First-principles data

Compound	Symmetry	Case	Method	Remark	Result	lab value
BaAg6Al2	C2/m, No. 12	-	r2SCAN	-	D_calc 7.15 g/cm³; energy of cohesion 3.03 eV/atom; density of states at the Fermi energy 0.375 per eV per atom	-
C14H18Cl2N2O2	P-1	-	r2SCAN+rVV10	-	V/N 9.3 Å^3/atom	volume 9.72 Å³/atom (104 K, diffraction)
CaIrSn	Pnma, No. 62	-	r2SCAN	metallic, and in good metals electrons carry most of the heat	bulk-to-shear modulus ratio 3.04; longitudinal acoustic velocity 3.98 km/s; sound velocity vT (shear mode) 1.90 km/s; mean sound velocity vm 2.14 km/s; Debye temp. 228 K; theoretical minimum κL 0.56 W m⁻¹ K⁻¹	-
C26H30N8O6S2	P-1, No. 2	-	r2SCAN+rVV10 shifted to the HSE06 gap	-	computed blueshift of the absorption onset from the bandgap 0.04 eV; direct optical absorption onset E_onset at 10 μm⁻¹ 3.30 eV; α at 589 nm (direct transitions only) 0.00 per μm; ideal PCE at 0.5 μm absorber thickness (direct transitions only) 3.8 %	-
PdSCl4	C2/c, No. 15	-	r2SCAN+rVV10	-	me* at 4° from c 0.53 m_0; effective mass of electrons at an angle of 4° to the normal of the (100) plane 0.88 m_0; me*[010] 48 m_0	-
DyBi2O4Br	P4/mmm	-	HSE06	4f levels left out	computed minimum direct band gap 2.84 eV; computed electronic band gap Eg with SOC included 2.12 eV; computed minimum direct band gap with spin-orbit coupling 2.68 eV	-
HgZnS2	Cm, No. 8	S_Hg, site 2a at 0 0 0	HSE06	further charges may be stable	(+1/0) donor level above the valence band 0.62 eV; (+1/0) donor level below the conduction band 0.90 eV	-
Y6SeS5	C2/m, No. 12	-	r2SCAN	-	compression modulus 94 GPa	-
Tl2SeS	Fmmm, No. 69	-	r2SCAN+rVV10	-	hole effective mass along b 0.26 m_0; mh* (∥ c) 0.66 m_0; a-axis hole effective mass 1.1 m_0	-
NaEuPd4	F-43m	-	r2SCAN	-	volume-normalized absorption cross section of a small nanosphere in water (400–700 nm) 22 μm²/μm³; volume-normalized absorption cross section of a small nanosphere in water (700–1350 nm) 5.0 μm²/μm³	-
MgZn2N2	P-3m1, No. 164	-	r2SCAN+rVV10	-	compression modulus 148 GPa	-
YRu2Cd3	P6/mmm	at 20 GPa	LDA	-	DOS within ~0.2 eV of EF 0.851 states/eV per atom	-
cubic LuIr2(111)/orthorhombic Ba5Sb4(201)	-	-	r2SCAN+rVV10	-	shortest nearest-neighbor distance across the interface 2.59 Å; interface dipole Δ 2.85 eV	-
YHfNi2As2	P63/mmc	-	r2SCAN	-	N(EF) 0.39 per eV per atom	-
GdCd3	P6_3/mmc, No. 194	-	r2SCAN	-	plasma energy ħω_p 3.98 eV; root-mean-square Fermi velocity 5.72 ×10⁵ m/s; product of resistivity and mean free path 18.8 ×10⁻¹⁶ Ω m²; lowest Drude plasma frequency 3.97 eV; maximum Drude plasma frequency 4.01 eV; ρ × λ (best axis) 17.9 ×10⁻¹⁶ Ω m²	-
MgS/In0.5Al0.5P on Ge(110)	-	-	HSE06 + spin-orbit coupling	-	valence-band edge of the first layer above that of the second layer -2.013 eV; computed bandgap of the first layer 4.534 eV; computed bandgap of the second layer 2.166 eV	-
V2Rh3Pt3	Pmmm	-	r2SCAN	-	shortest V–Rh distance 2.67 Å; shortest Rh–Pt distance 2.69 Å; minimum Pt–Pt interatomic distance 2.71 Å	-
half-Heusler ZrNiSn	F-43m, No. 216	at 600 K	r2SCAN	-	phonon frequency below which 50% of the heat is carried for a grain size of 100 nm 107 cm⁻¹; phonon frequency below which 90% of the heat is carried for a grain size of 100 nm 179 cm⁻¹	-
Ag2Ga	P-62m	(11-20) surface, ending in 2 Ga (out of 3 Ga) over Ag and, on the other side, ending in Ga (out of 3 Ga) over 2 Ag	r2SCAN	-	γ_avg 0.94 J/m^2; azimuthally averaged mean surface stress (tensile > 0) 1.7 N/m	-
La2NiCuAs2	P-6m2, No. 187	-	AM05	-	V/N 20.4 Å^3/atom	-
Cr2IrSe5	Pm, No. 6	-	r2SCAN+rVV10	the magnetic order is undecided	largest site-resolved magnetic moment 3.02 μ_B; spontaneous magnetization 0.00 T; unsigned degree of spin polarisation at EF 0.00 %; energetic preference for ferromagnetism over the lowest-lying alternative ordering -2 meV per magnetic atom	-
monoclinic ZrO2	P2_1/c, No. 14	H_i–Va_O center	r2SCAN	-	metastable (+3/+2) triple donor level above the valence band 2.78 eV	-
ZrGeSe3S	Cmc2_1, No. 36	-	r2SCAN+rVV10	-	compression modulus 31 GPa	-
La2Rh4NiAs3	C222	Pb substituting for As (4-fold site), 1 in 9	r2SCAN	-	ΔE_sub 2.05 eV	-